## cubic distrontium silicide [Fm3̄m, #225]
HSEsol results
calculated band gap: 0.7 eV

## C9H7ClN2S2 [P21]
HSE06 results
calculated band gap: 2.5 eV

## alpha-Fe2O3 [R-3c]
HSE06 results
calculated band gap: 3.4 eV
measured: band gap = 2.3 eV

## cubic AgBC₄As₄ [P4̄3m, #215]
PBEsol results
calculated band gap: 2.5 eV

## orthorhombic Ni₃Pd₅ [Cmmm, #65]
HSE06 results
calculated band gap: 0.0 eV

## rock-salt silver bromide [Fm3̄m, #225], using the r²SCAN-relaxed structure
an optimally tuned hybrid with spin-orbit coupling results
calculated band gap: 2.8 eV
measured: band gap = 2.5 eV (powder, UV-vis diffuse reflectance)

## tetragonal Ni₅SnTe₂ [I4/mmm, #139]
HSE06 results
calculated band gap: 0.0 eV

## trigonal SnSiC [P3̄m1, #164]
MS1 results
calculated band gap: 0.0 eV

## orthorhombic BeZnS₂ [Pmc2₁, #26]
HSE06 results
calculated band gap: 4.4 eV

## orthorhombic barium metaniobate [Pbcn, #60]
HSE06 results
calculated band gap: 5.1 eV
measured: BaNb2O6 (C2221): band gap = 3.84 eV (powder, diffuse reflectance)

## tetragonal LaPdSb₂ [P4/nmm, #129]
HSEsol results
calculated band gap: 0.0 eV

## trigonal NbWSi₂C₄ [P3m1, #156]
SCAN results
calculated band gap: 0.0 eV

## orthorhombic YAuOSe [Cmme, #67]
HSE06 results
calculated band gap: 1.3 eV

## Sc3CoAl3Sn2 [P-62m], (10-10) surface, 18.0 Å film
LDA results
calculated band gap: 0.0 eV

## Y2Ni2Te [P-6m2]
HSE03 results
calculated band gap: 0.0 eV

## RbLiCdO2 [C2/m]
r²SCAN results
calculated band gap: 1.9 eV

## orthorhombic ZnMnO₂ [Pna2₁, #33]
HSE06 results
calculated band gap: 2.2 eV

## hexagonal YCuP [P6̄2m, #189], in the YRuP lattice
r²SCAN+SOC results
calculated band gap: 0.0 eV

## BaLa2F8 [C2/m]
HSE06 results
calculated band gap: 9.4 eV

## cubic (NH₄)₂CrCl₆ [Fm3̄m, #225]
HSE06 results
calculated band gap: 1.2 eV

## orthorhombic ZnInNO [Pmc2₁, #26]
HISS+SOC results
calculated band gap: 1.9 eV

## Hf3TaRu4 [P4/mmm]
r²SCAN results
calculated band gap: 0.0 eV

## tetragonal BaPbBr₄ [P4/mmm, #123]
HSE06 results
calculated band gap: 3.5 eV

## cubic IrRhIn₂ [Fm3̄m, #225]
TPSS results
calculated band gap: 0.0 eV

## rhombohedral strontium carbonate [R3m, #160], uniaxial strain ∥ [0001]: +1.5%, transverse dimensions constant
PBE0-1/3 results
calculated band gap: 7.8 eV

## trigonal Ru₃RhCo₆ [P3m1, #156], +4.5% [11̄00] uniaxial strain
HSEsol results
calculated band gap: 0.0 eV

## hexagonal BaAg₃Ga₂ [P6/mmm, #191]
r²SCAN results
calculated band gap: 0.0 eV

## layered LiVO2 [R-3m]
PBE+U results
calculated band gap: 1.2 eV

## tetragonal Ti₃Nb₂Mn₅ [P4/mmm, #123]
r²SCAN results
calculated band gap: 0.0 eV

## rhombohedral CdInPSe [R3m, #160]
GW (G₀W₀@r²SCAN) results
calculated band gap: 1.5 eV

## hexagonal RbVI₃ [P6₃/mmc, #194]
B3LYP results
remark: not the ground state
calculated band gap: 3.6 eV

## tetragonal SrSiN₂ [I4̄2d, #122]
HSE06 results
calculated band gap: 4.6 eV
measured: SrSiN2 (P21/c): optical gap = 4.2 eV (roughly, at an unstated temperature)